Computed values

r2SCAN+rVV10 run on Ce₃Au₃Bi₄ (space group I-43d, no. 220) finished: ρ_calc = 11.35 g/cm3, energy above the lowest-energy combination of other phases = -76 meV per atom, cohesive energy = 4.30 eV per atom
PET-OMAD-S (machine-learned potential) run on Zr₂TiC₃ (space group I4/mmm, no. 139) finished: elastic tensor component C44 = 125.4 GPa, Poisson's ratio (Voigt–Reuss–Hill average) = 0.216, longitudinal acoustic velocity (polycrystalline average) = 8.237 km s⁻¹, transverse elastic wave velocity in the polycrystal = 4.958 km s⁻¹, ΘD (elastic) = 715.6 K
PBE run on Li2CrO4 (space group I-42m) finished: ρ_calc = 2.36 g/cm3, energy above the lowest-energy combination of other phases = 28 meV per atom, cohesive energy = 4.88 eV per atom; vs lab value: Li2CrO4 (phenacite structure, R-3): density 2.426 g/cm³
PET-OMat-S (machine-learned potential) run on PdInSn₂ (space group P-3m1, no. 164) finished: lowest optical phonon frequency at Γ (imaginary shown as negative) = 44.94 cm-1
r2SCAN run on YbGaSn (space group P6₃/mmc, no. 194) finished: ρ_calc = 8.15 g/cm3, energy above the lowest-energy combination of other phases = -3 meV per atom, cohesive energy = 3.31 eV per atom, DOS(EF) = 0.24 per eV per atom
PBE+D3(BJ) run on HfSn₂SSe₅ (space group Cm, no. 8), atomically thin sheet, 2-layer stack finished: cleavage energy = 0.4 J m-2
r2SCAN+rVV10 run on CaBiO₂Cl (space group R-3m, no. 166) finished: exfoliation energy = 16.0 meV Å⁻²
HSE06 run on zinc phosphorus triselenide (Zn₂P₂Se₆) (space group C2/m, no. 12) finished: calculated band gap Eg = 2.2 eV
evGW0 run on berlinite (aluminium phosphate) (space group P3₁21, no. 152) finished: calculated band gap Eg = 10.1 eV; vs lab value: AlPO4 (phase not stated): optical gap 8.1 eV
r2SCAN+U run on cesium peroxide (CsO) (space group I4/mmm, no. 139) finished: volume per atom = 28 Å³/atom; vs lab value: CsO (Immm): volume 26.11 Å³/atom (diffraction)
PBEsol run on layered hexagonal scandium nitride finished: isotropic shear modulus μ (Hill approximation) = 70.67 GPa, Hill Young's modulus EH = 186.4 GPa, highest Γ-point phonon frequency of the simulation cell = 624.6 cm-1, Poisson's ratio (Voigt–Reuss–Hill average) = 0.319
r2SCAN run on Cs3Au3Sb2 (space group R-3m) finished: ρ_calc = 6.77 g/cm3, energy above the lowest-energy combination of other phases = -42 meV per atom
r2SCAN run on MoPt (space group Pmma) finished: near-Fermi-level density of states (DOS, window half-width ≈ 0.2 eV) = 0.631 states/eV per atom, mean carrier speed at the Fermi energy = 4.130 10⁵ m/s, isotropically averaged Drude plasma energy = 5.271 eV, (ρλ)_avg over directions = 9.749 10⁻¹⁶ Ω m²
PBEsol run on GeC (space group R-3m), +1.2% uniaxial strain along [0001] finished: hole eff. mass (directional harmonic avg.) = 0.306 m_0, isotropic shear modulus μ (Hill approximation) = 131.4 GPa, Hill Young's modulus EH = 307.2 GPa, elastic tensor component C11 = 378.9 GPa, elastic tensor component C12 = 68.09 GPa
a learned potential, quasi-harmonic to first order, on a structure that the potential relaxed and DFT didn't run on Y2RuAl (space group Fm-3m) finished: MLIP-predicted CLTE at room temperature, averaged over the three axes = 9.1 ppm/K, mean linear thermal expansion coefficient from 300 to 1000 K predicted by a machine-learning potential = 9.4 ppm/K, MLIP-predicted mode-averaged Gruneisen parameter at room temperature = 1.34, constant-volume temperature derivative of pressure at room temperature from a machine-learned force field = 2.47 MPa/K, a-axis CTE at room temperature (MLIP) = 9.1 ppm/K, αb (300 K, MLIP) = 9.1 ppm/K
r2SCAN run on Ca₃SbN (space group R-3m, no. 166) finished: electron density-of-states effective mass = 0.99 m_0, electron effective mass in the lightest direction = 0.61 m_0, electron effective mass in the heaviest direction = 0.73 m_0, CB to CB+1 separation ΔE at the CBM k-point = 0.00 eV, density of states effective mass of holes mdh = 0.31 m_0, lowest hole effective mass in any crystal direction = 0.17 m_0
r2SCAN+rVV10 run on PbNb₂CF₂ (space group P-3m1, no. 164) finished: flat-surface absorptance averaged over the solar spectrum = 37 %, plasmonic quality factor −ε1/ε2 at 633 nm = 0.50, reflectivity at 633 nm = 64 %
r2SCAN+rVV10 run on La₂Th₃Sn₃C (space group P6₃/mcm, no. 193) finished: ρ_calc = 8.80 g/cm3, energy above the lowest-energy combination of other phases = -5 meV per atom, cohesive energy = 5.83 eV per atom, DOS(EF) = 0.65 per eV per atom
r2SCAN run on LaCuO₃ (space group Im-3, no. 204) finished: ρ_calc = 7.30 g/cm3, energy above the lowest-energy combination of other phases = 15 meV per atom, cohesive energy = 5.52 eV per atom
LDA run on barium hexafluorotitanate (BaTiF₆) (space group R-3m, no. 166) finished: ρ_calc = 4.67 g/cm3
vdW-DF-cx run on Pb₂ZnTiO₅ (space group I4mm, no. 107) finished: ρ_calc = 7.50 g/cm3
Tersoff (force field) run on wurtzite zinc oxide (space group P6₃mc, no. 186), under uniaxial strain of +1% in the [0001] direction finished: volume per atom = 12 Å³/atom; vs lab value: unstrained ZnO (P63mc): volume 11.80 Å³/atom (diffraction)
PBEsol run on hexagonal close-packed titanium finished: electrical resistivity at 300 K = 50 μΩ·cm; vs lab value: resistivity 42 μΩ cm (α hcp)
r2SCAN run on Y₄Os₃Ga₅ (space group Amm2, no. 38) finished: volume per atom = 18 Å³/atom
HSE06 run on AgGaBr₄ (space group C222₁, no. 20) finished: calculated lowest direct bandgap = 4.13 eV
r2SCAN+rVV10 run on Ba₃HfS₅ (space group P4/mmm, no. 123) finished: volume per atom = 29 Å³/atom
PBEsol run on CoNi3Si4 (space group Pm), under +2% of biaxial strain in the (100) plane (on the ordered crystal's own axes) finished: near-Fermi-level density of states (DOS, window half-width ≈ 0.4 eV) = 0.305 states/eV per atom
r2SCAN run on BaSrSnO₄ (space group Cmc2₁, no. 36) finished: volume per atom = 16 Å³/atom
r2SCAN run on PrPd₂Ag₇ (space group P4/mmm, no. 123) (remark: 4f levels left out) finished: calculated band gap Eg = 0.0 eV
PBEsol run on Zr₃Hf (space group Pm-3m, no. 221) finished: E_f = 0.0 eV per atom
HSE06@PBE run on zinc-blende boron arsenide finished: calculated band gap Eg = 1.8 eV; vs lab value: band gap 1.82 eV (zincblende)
r2SCAN run on KNaBi2O6 (space group R3) finished: ρ_calc = 6.85 g/cm3, cohesive energy = 3.56 eV per atom